Calculated properties

| crystal | space group | system | theory | remark | result | lab value |
|---|---|---|---|---|---|---|
| In7AsSb6 | I-4m2 | Hg substituting for In (site 2 of 4), 1 in 14 | r²SCAN | - | cell length a 4.573 Å; c lattice constant 45.64 Å; mean dopant–neighbour distance over the 4 closest atoms 2.800 Å; change in average atomic volume -0.404 % | - |
| NbS | P-3m1 | V substituting for Nb, 1 in 18 | r²SCAN | - | cell length a 3.294 Å; c lattice constant 6.599 Å; mean dopant–neighbour distance over the 6 closest atoms 2.465 Å; change in average atomic volume -0.655 % | - |
| L12 ScAl3 | Pm-3m | - | PBE+D3 | - | cell length a 4.049 Å | a = 4.103 Å (L12 ordered cubic, 300 K) |
| rhombohedral Cd2Ga2O5 | R3m | - | r²SCAN | - | cell length a 3.287 Å; c lattice constant 36.52 Å; crystal density 6.478 g/cm3; avg. NN distance rNN 2.038 Å; min. O–1NN distance 1.898 Å; longest center-to-vertex distance in the O coordination polyhedron 2.208 Å | - |
| Ba2SrCa | Imm2 | - | GGA-PBEsol | - | cell length a 6.621 Å; unit-cell parameter b 6.621 Å; c lattice constant 9.365 Å; crystal density 3.255 g/cm3; avg. NN distance rNN 4.054 Å; average distance from Sr to its 8 nearest neighbors 4.055 Å | - |
| cubic Cs2KGaF6 | Fm-3m | - | r²SCAN | doubtful | cell length a 8.979 Å | - |
| monoclinic Ga4N3As | Cm | - | r²SCAN | - | cell length a 12.57 Å; unit-cell parameter b 3.376 Å; c lattice constant 5.883 Å; crystal density 5.928 g/cm3; avg. NN distance rNN 2.023 Å; β (conventional cell) 117.4 deg | - |
| hexagonal LaCo4Al | P-6m2 | Al-site Zn, 1 in every 6 substituted | r²SCAN | - | cell length a 5.206 Å; c lattice constant 3.866 Å; mean dopant–neighbour distance over the 6 closest atoms 2.485 Å; change in average atomic volume -0.206 % | - |